Researchers measured Mo6Co7 (μ, R-3m, hexagonal axes, Z = 3) and found that its conventional cell volume is 502.9 Å³, or 12.90 Å³ per atom.

Researchers measured Mg3Bi2 (La2O3 type, P-3m1, Z = 1, low-temperature alpha form) and found that its conventional cell volume is 140.4 Å³, or 28.07 Å³ per atom.

Researchers measured C14H16O2S (P-1, Z = 2, 180 K, diffraction) and found that its conventional cell volume is 636.8 Å³, or 9.65 Å³ per atom.

Researchers measured K2IrCl6 (Fm-3m, 36 atoms per cell, single crystal, 80 K, single-crystal X-ray diffraction) and found that its conventional cell volume is 906.8 Å³, or 25.19 Å³ per atom.

When Sr3V2O7 (tetragonal, I4/mmm, Z = 2, polycrystal, powder X-ray diffraction) is measured, the conventional cell volume is 298.4 Å³, or 12.44 Å³ per atom.

When K2Al2Sb3 (P21/c, 56 atoms per cell, 293 K, diffraction) is measured, the conventional cell volume is 1771 Å³, or 31.62 Å³ per atom.

When Er5Al3Ni3Ge4 (Pmmn, 30 atoms per cell, 295 K, diffraction) is measured, the conventional cell volume is 541.8 Å³, or 18.06 Å³ per atom.

Researchers measured Ba3Dy2O5Cl2 (I4/mmm, Z = 2, single crystal, 200 K, single-crystal X-ray diffraction) and found that its conventional cell volume is 481 Å³, or 20.04 Å³ per atom.

When CuN2O6 (Pmn21, Z = 4, diffraction) is measured, the conventional cell volume is 465 Å³, or 12.92 Å³ per atom.

When ErRhSn (Fe2P type, P-62m, Z = 3, X-ray diffraction) is measured, the conventional cell volume is 182.6 Å³, or 20.29 Å³ per atom.

Researchers measured HfW2 (MgCu2 type, Fd-3m, Z = 8) and found that its conventional cell volume is 437.9 Å³, or 18.25 Å³ per atom.

Researchers measured SrMnO3 (cubic perovskite, Pm-3m, Z = 1, powder, diffraction) and found that its conventional cell volume is 55.05 Å³, or 11.01 Å³ per atom.

Researchers measured Na2Ti2Sb2O (I4/mmm, 14 atoms per cell) and found that its conventional cell volume is 284.4 Å³, or 20.31 Å³ per atom.

When C6H2IN2S (Fdd2, Z = 16, 296 K, diffraction) is measured, the conventional cell volume is 2749 Å³, or 14.32 Å³ per atom.

When C10H8N2S (P-1, 42 atoms per cell, 120 K, diffraction) is measured, the conventional cell volume is 440.4 Å³, or 10.49 Å³ per atom.

Researchers measured Sr3As4 (Fdd2, Z = 8, diffraction) and found that its conventional cell volume is 1585 Å³, or 28.30 Å³ per atom.

Researchers measured UMoC2 (Pnma, Z = 4, diffraction) and found that its conventional cell volume is 200.7 Å³, or 12.54 Å³ per atom.

When H3C2SN (P63/m, 42 atoms per cell, 293 K, diffraction) is measured, the conventional cell volume is 476.3 Å³, or 11.34 Å³ per atom.

Researchers measured Nb5Sn2Al (tetragonal W5Si3-type, I4/mcm, 32 atoms per cell, 300 K, powder XRD) and found that its conventional cell volume is 591.3 Å³, or 18.48 Å³ per atom.

When LaMg3 (BiF3 type (D03), Fm-3m, Z = 4) is measured, the conventional cell volume is 418.5 Å³, or 26.16 Å³ per atom.

When CaAl12O19 (P63/mmc, Z = 2) is measured, the conventional cell volume is 583.4 Å³, or 9.12 Å³ per atom.

Researchers measured Mg3Al2Si3O12 (Ia-3d, 160 atoms per cell, diffraction) and found that its conventional cell volume is 1504 Å³, or 9.40 Å³ per atom.

When AgC6O3NH6S (P21/c, Z = 4, 293 K, diffraction) is measured, the conventional cell volume is 762.8 Å³, or 10.59 Å³ per atom.

Researchers measured Tl2Mn2(SO4)3 (langbeinite, P213, Z = 4) and found that its conventional cell volume is 1070 Å³, or 14.08 Å³ per atom.

Researchers measured Li6TeO6 (R-3, hexagonal axes, Z = 3, diffraction) and found that its conventional cell volume is 378.3 Å³, or 9.70 Å³ per atom.

Researchers measured PbTe (altaite, B1, Fm-3m, Z = 4) and found that its conventional cell volume is 266.9 Å³, or 33.36 Å³ per atom.

Researchers measured Ca2Ni3Ge2 (Pmma, Z = 2, X-ray diffraction) and found that its conventional cell volume is 256.3 Å³, or 18.31 Å³ per atom.

Researchers measured CH2O (P21, Z = 12, 293 K, diffraction) and found that its conventional cell volume is 373.3 Å³, or 7.78 Å³ per atom.

When BiSCl (Pnma, 12 atoms per cell, powder X-ray diffraction) is measured, the conventional cell volume is 308.8 Å³, or 25.73 Å³ per atom.

When La3Se4 (Th3P4 type, I-43d, Z = 4) is measured, the conventional cell volume is 740.7 Å³, or 26.45 Å³ per atom.

Researchers measured Mg3Nd (Fe3Al type (D0_3), Fm-3m, 16 atoms per cell) and found that its conventional cell volume is 403.7 Å³, or 25.23 Å³ per atom.

When CuHIO4 (Pnma, Z = 4, diffraction) is measured, the conventional cell volume is 345.9 Å³, or 12.35 Å³ per atom.